First-principles data

HSE06 + SOC gives hole carriers in PtSe in P42/mmc, #131 a 300 K Seebeck coefficient when doped to 1e+18 carriers per cubic centimeter of 597 uV/K, a 300 K Seebeck coefficient when doped to 1e+19 carriers per cubic centimeter of 400 uV/K, a 300 K Seebeck coefficient when doped to 1e+20 carriers per cubic centimeter of 208 uV/K and a 300 K Seebeck coefficient when doped to 1e+21 carriers per cubic centimeter of 71 uV/K.
r2SCAN meta-GGA gives Ag2Au4Ca3 in C2/m, #12 (remark: metallic, and in good metals electrons carry most of the heat) a B/G ratio of 3.77, a compressional wave velocity of 3.07 km s⁻¹, a shear-wave speed cs of 1.36 km s⁻¹, an average elastic wave velocity vm of 1.53 km s⁻¹, a θD of 161 K and a minimum phonon thermal conductivity of 0.40 W/(m K).
r2SCAN meta-GGA gives ZrTa2Mo in Immm an unsigned quadrupole coupling constant (QCC) of Ta of 407 MHz, a max. NQR freq. (Ta) of 84.6 MHz, a principal component of the electric field gradient at the molybdenum site of 5.07 ×10²¹ V/m², an asymmetry parameter of the electric field gradient at Mo of 0.88, an unsigned quadrupole coupling constant (QCC) of Mo of 2.70 MHz and a max. NQR freq. (Mo) of 0.727 MHz.
r2SCAN meta-GGA gives ordered HfGa1.5Al1.5 in Pmmm, #47 a density of states at the Fermi level of 0.41 per eV per atom.
r2SCAN meta-GGA gives BaH7K5 in Cmcm, #63 a shortest K–H bond length of 2.60 Å and a shortest Ba–H bond length of 2.61 Å.
HSE06 + SOC predicts that Hg2CdTe3 in Cc has an undoped σ/τ along the least conducting axis at 300 K of 0.030 ×10¹⁸ per Ω m s, an undoped σ/τ along the least conducting axis at 600 K of 0.35 ×10¹⁸ per Ω m s and an undoped σ/τ along the least conducting axis at 900 K of 0.97 ×10¹⁸ per Ω m s.
SevenNet-l3i5 (machine-learned potential) predicts that Nowotny–Juza lithium zinc phosphide has an average volume per atom of 15.9 Å³ per atom. When it is measured, the volume is 16.08 Å³/atom (diffraction).
r²SCAN+rVV10 gives Ag2Br2SeZn in Cmc21, #36 an E_above_hull of 65 meV per atom, a cohesive energy per atom of 2.78 eV atom⁻¹ and a mass density of 5.43 g/cm^3.
r2SCAN meta-GGA predicts that Ba2H6LiNa in Fm-3m, #225 has an E_above_hull of 13 meV per atom, a cohesive energy per atom of 2.62 eV atom⁻¹ and a mass density of 3.71 g/cm^3.
r²SCAN+rVV10 gives AsBr2K5S4 in Amm2, #38 an average volume per atom of 32.1 Å³ per atom.
r²SCAN with HSE06 band edges predicts that a Na antisite on the Te site in sodium ditellurite in C2/c, #15 (Wyckoff site 8f, x = 0.06, y = 0.5, z = 0.18, optimal growth conditions for forming this defect) (remark: further charges may be stable) has a defect formation energy ΔHD,q (q = +1, EF = EV) of 1.28 eV, a defect formation energy ΔHD,q (q = -1, EF = EV) of 3.91 eV, a defect formation energy ΔHD,q (q = -2, EF = EV) of 5.69 eV and a defect formation energy ΔHD,q (q = -3, EF = EV) of 8.70 eV.
r²SCAN+D3(BJ) predicts that S9Sb8 in R-3m, #166 (-0.8% uniaxial deformation along [1-100]) has a strain energy per atom of 0.254 meV per atom and a σ_uniaxial (tensile > 0) of -0.497 GPa.
HSE06 hybrid DFT predicts that substitutional N on the S site in CdHgMg2S4 in I-42m, #121 (remark: further charges may be stable) has a transition level ε(3+/+) measured from the VBM of 0.52 eV, a transition level ε(3+/+) measured down from the CBM of 2.06 eV, a transition level ε(+/−) measured from the VBM of 0.90 eV and a transition level ε(+/−) measured down from the CBM of 1.68 eV.
r²SCAN+rVV10 predicts that Ba6NiPt2 in C2/m, #12 has a reflectivity at 450 nm of 34 %, a reflectivity at 550 nm of 43 %, a reflectivity at 633 nm of 43 % and a reflectivity at 650 nm of 45 %.
r2SCAN meta-GGA gives ordered Ba0.5Sr2.5Mg2 in P4/mmm, #123 a plasma energy of 3.34 eV, a root mean square (RMS) electron velocity on the Fermi surface of 4.73 ×10⁵ m/s, a bulk resistivity × electron mean free path of 22.8 ×10⁻¹⁶ Ω m², a minimum unscreened plasma frequency of 2.12 eV, a max. plasma freq. of 3.81 eV and a ρλ product along the best axis of 17.5 ×10⁻¹⁶ Ω m².
r²SCAN+rVV10 with HSE06 band edges predicts that substitutional N on the O site in C10H12La2O16 in P21/c, #14 (reduced coordinates (0.03, 0.7, 0.1), position 4e) has an emission linewidth at 300 K for hole capture by the -1 charge state of 0.71 eV.
r2SCAN meta-GGA gives Al3Ti5 in Cmmm, #65 a C44 of 93.3 GPa, a C55 of 93.5 GPa and a C66 of 113 GPa.
r2SCAN meta-GGA predicts that TlP5 in Pmc21 (at 300 K) has a κL of 0.85 W/(m K), a lattice thermal conductivity without isotope scattering of 0.85 W/(m K), a lattice thermal conductivity including grain-boundary scattering (100 nm grains) of 0.80 W/(m K), a lattice thermal diffusivity αL of 0.56 mm²/s, a CV/V of 1.51 MJ/(m³ K) and a heat-capacity-weighted phonon–phonon linewidth in per cent of frequency of 4.6.
r²SCAN+rVV10 predicts that yttrium sulfide in C2/c, #15 has a shortest Y–S bond length of 2.68 Å.
DFT (PBEsol) gives iron tetranitride in P-1, #2 ((001) in-plane biaxial strain of -1%) a softest optical mode frequency at q = 0 (negative if unstable) of 348.2 cm⁻¹.
r²SCAN+rVV10 predicts that C10H11N3O2 in P-1, #2 has an E_above_hull of 319 meV per atom, a cohesive energy per atom of 4.80 eV atom⁻¹ and a mass density of 1.42 g/cm^3.
r2SCAN meta-GGA predicts that the (110) facet of C3OZr4 in Cmmm, #65 (terminated by half a plane of CO, with 2 Zr beneath) has a surface relaxation Δz of the outer C atoms (relative to the slab center, outward positive) of -0.28 Å and a surface relaxation Δz of the outer O atoms (relative to the slab center, outward positive) of -0.35 Å.
r2SCAN meta-GGA gives CaTi4O9 in P4/n (remark: without LO-TO splitting) a top zone-centre optical mode of 952 cm⁻¹.
DFT (PBEsol) predicts that Au7Cr in P4/mmm, #123 has an average volume per atom of 16.7 Å³ per atom.